Formula, Space group, Case, Method, Remark, Result, expt.
ZrHf2S2Se4, No. 8, "sheet, thickness 1 layer", PBE+D3(BJ), -, cleavage energy Ecl 0.42 J/m², -
YbGa2Al2, I4/mmm, -, r²SCAN, -, net spin moment 0.00 μ_B/atom, -
GdBC, No. 187, -, r²SCAN, -, V/N 10.9 Å^3/atom, -
L12 titanium trialuminide, -, -, r²SCAN, -, intrinsic resistivity at 300 K 10.8 micro-ohm cm, TiAl3 (phase not stated): resistivity = 16.5 μΩ cm (fused sample)
Cd4SeTe3, P-4m2, -, PBEsol, without LO-TO splitting, highest phonon wavenumber at q = 0 (without LO–TO splitting) 171 cm⁻¹, -
bismuth(III) iodide, No. 94, -, PBE, -, calculated minimum direct energy gap 0.87 eV, "BiI3 (R-3): smallest direct gap = 1.96 eV (single crystal, spectroscopic ellipsometry)"
scandium oxide bromide, No. 12, -, r²SCAN+D4, -, D_calc 3.94 g/cm3; ΔE vs. competing phases 24 meV/atom, -
MoWS3Se, No. 156, "(0001) plane strained biaxially by +3%, remaining dimensions unchanged", PBE+D3(BJ), doubtful, static dielectric constant ε0 13.0, -
AuCuAl2, P2/m, -, LDA, -, calculated bandgap energy 0.00 eV, -
NbHSeS, P63mc, -, "r²SCAN, averaged at 300 K", -, average hole effective mass 0.90 mₑ, -
BeHgS2, No. 160, -, PBEsol, -, hole effective mass mh* harmonically averaged over directions 0.332 mₑ; VRH shear modulus G 28.75 GPa; Young's modulus E in the Hill approximation 75.89 GPa; c11 94.92 GPa; c12 43.37 GPa, -
LiOsIF5, P4/n, -, r²SCAN, -, V/N 17.6 Å^3/atom, -
Cs2Cu2ZrTe4, P42/mcm, no spin, PBE, -, V/N 34.9 Å^3/atom, -
galena (PbS), Fm-3m, +3.6% biaxial strain in the (001) plane, PBEsol, -, softest optical mode frequency at q = 0 (negative if unstable) -62.60 cm⁻¹, -
CdBaO2, No. 62, -, r²SCAN, -, D_calc 6.91 g/cm3; ΔE vs. competing phases -41 meV/atom; cohesive energy Ec 4.25 eV/atom, -
pyrochlore dysprosium dititanate, -, -, r²SCAN, -, static dielectric constant ε0 221.9, -
MgFe3O10P2, No. 5, -, r²SCAN+U, -, formation energy -2.27 eV/atom, -
PtCaSi3, No. 107, -, "PBEsol, at 300 K with vibrations", -, vibrationally corrected PBEsol equilibrium volume at 300 K 17.58 Å^3/atom, -
Ag(VO)2(PO4)2, P21/c, -, r²SCAN+U, the magnetic order is undecided, largest atomic magnetic moment 0.72 μ_B; Js 0.06 T, -
IrFeY, No. 74, -, r²SCAN, -, V/N 17.3 Å^3/atom, -
zircon-type gadolinium chromate(V), -, -, PBE, -, D_calc 5.44 g/cm3; ΔE vs. competing phases -47 meV/atom; cohesive energy Ec 6.00 eV/atom; electronic DOS g(EF) 0.80 per eV per atom, -
Gd3NF6, No. 44, -, r²SCAN, -, formation energy -3.79 eV/atom, -
TiAlCN, No. 156, -, LDA, -, calculated bandgap energy 0.00 eV, -
ScCo5, P6/mmm, -, r²SCAN, -, largest atomic magnetic moment 1.88 μ_B; Js 1.18 T; absolute value of the spin polarization at EF 71 %, -
SnAlAgS4, No. 82, -, r²SCAN+rVV10, -, calculated bandgap energy 1.94 eV, -
WPo3O9, No. 147, -, r²SCAN+rVV10, -, calculated bandgap energy 3.38 eV, -
1T-tantalum disulphide, -, "sheet, thickness 1 layer", LDA, -, cleavage energy Ecl 0.30 J/m², -
Zn4KAs3, No. 123, -, r²SCAN+rVV10, -, D_calc 5.12 g/cm3; cohesive energy Ec 2.48 eV/atom, -
LaThPS3, P21/m, -, r²SCAN, -, V/N 22.6 Å^3/atom, -
CdPbTeO6, No. 163, -, HSE06, -, calculated minimum direct energy gap 2.31 eV, -
YPd2Al, P63/mmc, -, r²SCAN, -, formation energy -0.96 eV/atom, -
Li2CaYbBi2, P-3m1, -, r²SCAN, -, V/N 25.7 Å^3/atom, -